We ran r²SCAN with HSE06 band edges on a substitutional Mn impurity at the Ti site in TiSi2O6 (space group C2/c) (remark: further charges may be stable) and found that its zero-phonon transition energy for hole capture by the q = -1 defect is 3.29 eV, its reorganization energy for hole capture by the q = -1 defect is 1.12 eV, its mean phonon energy Eph for capture of a hole by the -1 charge state is 76 meV, its lower limit of the Huang-Rhys parameter for hole capture at q = -1 is 14.8 and its PL band maximum ħω_max for radiative capture of a VBM hole in charge state -1 is 2.17 eV.
When ZnF2(110) [P42/mnm] deposited on SnO2(110) [P42/mnm] is calculated with r²SCAN+rVV10, the interface separation energy is 2.17 J m-2, the closest atomic contact across the interface is 1.94 Å and the dipole-induced potential shift at the interface is -0.0470 eV.
When Cs4Zn3F10 (space group Cmce) is calculated with a hybrid's calculation of manganese's light (HSE06 ΔSCF on r²SCAN+U's structure, scaled to measurement), the emission energy Eem of Mn²⁺ is 2.09 eV.
We ran r²SCAN+U on CrNbO4 (space group I41md) and found that its root mean square atomic displacement (Cr, ∥ c, 298 K) is 0.053 Å, its √⟨u_⊥c²⟩ of Cr at 298 K is 0.060 Å, its root mean square atomic displacement (Nb, ∥ c, 298 K) is 0.056 Å, its √⟨u_⊥c²⟩ of Nb at 298 K is 0.073 Å, its root mean square atomic displacement (O, ∥ c, 298 K) is 0.067 Å and its √⟨u_⊥c²⟩ of O at 298 K is 0.074 Å.
We ran r²SCAN + SOC on MnWF6 (space group R-3) and found that its spin-only saturation magnetization μ₀M_s is 0.30 T.
We ran r²SCAN+rVV10 and r²SCAN on NaI·2H2O (space group P-1) and found that its electron polaron coupling constant α is 2.41, its electron polaron binding energy is 83 meV, its electron polaron effective mass is 0.63 m_0, its hole–LO-phonon Fröhlich coupling αh is 10.1 and its effective LO phonon energy ħω_LO is 33 meV.
When TaRhCo (space group P63/mmc) is calculated with PET-OMat-S (machine-learned potential), the lowest optical-branch frequency at the BZ center (negative for an imaginary mode) is 84.86 cm^-1.
When Ba2MnTeSe2 (space group Pnma) is calculated with r²SCAN+rVV10, the root-mean-square displacement of Ba along one axis at 0 K is 0.041 Å, the root-mean-square displacement of Mn along one axis at 0 K is 0.049 Å, the root-mean-square displacement of Te along one axis at 0 K is 0.041 Å and the root-mean-square displacement of Se along one axis at 0 K is 0.046 Å.
When a (1 1 0)-oriented HfIrSn surface (space group F-43m) (11.1 Å thick layer) is calculated with PBEsol, the near-Fermi-level density of states (DOS, window half-width ≈ 0.2 eV) is 0.903 states/eV per atom.
We ran HSE06 on SrLaON (space group Pmma) and found that its calculated minimum direct band gap is 2.09 eV and its calculated Eg^SOC is 2.08 eV.
When Sn6Se5 (space group C2/m) is calculated with r²SCAN, the theoretical density is 6.083 g/cc, the ⟨dNN⟩ is 2.829 Å, the lattice parameter a is 7.105 Å, the lattice parameter b is 13.20 Å, the cell length c is 6.993 Å and the angle β between the conventional lattice vectors a and c is 112.9 degrees.
We ran r²SCAN on Mg2Cu4Ga3 (space group Cmce) and found that its electronic DOS at the Fermi energy is 0.33 per eV per atom.
When Ni9Ga2Ge (space group P-3m1) is calculated with PET-OMat-S (machine-learned potential), the bulk modulus is 183 GPa.
When SrNi2(PO4)2 (space group P-1) is calculated with r²SCAN+U, the magnetic moment per atom is 0.00 Bohr magnetons per atom.
When MnCuAl2 (space group P4/mmm) is calculated with LDA (remark: without LO-TO splitting), the highest optical phonon frequency at Γ is 381 cm^-1.
We ran r²SCAN on Mg9Ge5 (space group R-3) and found that its in-plane electron effective mass m*ab is 0.24 m_0 and its electron effective mass along the c axis is 0.22 m_0.
We ran r²SCANh on NaSrSb (space group F-43m) and found that its calculated smallest direct gap is 2.526 eV.
We ran N12-SX on L10 FeNi (space group P4/mmm) (uniaxial [001] strain of +2.4%) and found that its calculated E_gap is 0.00 eV.
We ran HSE06 on Sc3Ru2Ga (space group P4/mmm) (ε_biax = +1% in the (001) plane) and found that its average volume per atom is 17.3 Å^3/atom.
When Ni3BeB2 (space group Fmm2) is calculated with r²SCAN, the magnetic moment per atom is 0.00 Bohr magnetons per atom.
When La2GaSe (space group Cmcm) is calculated with r²SCAN+rVV10, the elastic constant C44 is 22.3 GPa, the elastic constant C55 is 68.6 GPa and the elastic constant C66 is 24.4 GPa.
When TiTa5W2 (space group I4/mmm) is calculated with r²SCAN, the hyperbolic spectral bandwidth Δ(ħω) is 0.00 eV and the average interband ε₂ between 800 and 2500 nm is 29.
We ran r²SCAN+rVV10 on Cs3Bi2 (space group C2/c) and found that its spectral position of the reflectivity minimum is 740 nm and its reflectivity at the dip wavelength is 18 %.
We ran r²SCAN+rVV10 on La3FeSb (space group Pm-3m) and found that its La 5d PDOS at EF (states/eV/La atom) is 0.74, its La 4f PDOS at EF (states/eV/La atom) is 0.092, its Fe 3d PDOS at EF (states/eV/Fe atom) is 0.49, its Sb 5s PDOS at EF (states/eV/Sb atom) is 0.008 and its Sb 5p PDOS at EF (states/eV/Sb atom) is 0.083.
When P-31m SrSb2O6(11-20) on P42/m La2Pd2O5(110) is calculated with r²SCAN+rVV10 with HSE06 band edges, the valence band offset (SrSb2O6 relative to La2Pd2O5) is -2.47 eV and the conduction band offset (SrSb2O6 relative to La2Pd2O5) is -0.472 eV.
When the YS/3C-SiC(100) interface is calculated with r²SCAN with HSE06 band edges (remark: this method failed its lab check), the electron injection barrier is 0.61 eV and the hole injection barrier is 1.61 eV.
When Ba5ZnAl5 (space group P-6m2) is calculated with r²SCAN, the modulus of elasticity in shear is 17.6 GPa, the elastic modulus is 43.3 GPa, the Poisson's ratio σ is 0.23, the theoretical density is 4.10 g/cc, the bulk modulus is 27.1 GPa and the universal anisotropy index (5G_V/GR + KV/KR − 6) is 0.18.
When Ti6Ir7Al16 (space group Fm-3m) is calculated with r²SCAN, the E_f is -0.84 eV/atom.
We ran r²SCAN + SOC on Mn6FeSnN2 (space group P4/mmm) and found that its magnetocrystalline anisotropy energy per unit volume is -0.63 MJ/m³, its magnetic anisotropy ΔE is -0.073 meV per magnetic atom and its spin-only saturation magnetization μ₀M_s is 1.56 T.
We ran r²SCAN + SOC on Rb(N2)(N3) (space group Pmmn) and found that its energy separation of the spin-split valence bands is 0.00 meV, its spin-splitting coefficient αVB is 0.00 eV Å, its magnitude of the conduction-band spin splitting is 0.00 meV and its spin-splitting coefficient αCB is 0.00 eV Å.
We ran PBEsol on ZrPdSi2 (space group R-3m) and found that its E_f is -0.71 eV/atom.
We ran r²SCAN on La2GeMoO8 (space group I-4) (remark: signs depend on the cell's orientation) and found that its frequency-doubling coefficient d14 is 3.72 pm/V and its frequency-doubling coefficient d31 is 0.32 pm/V.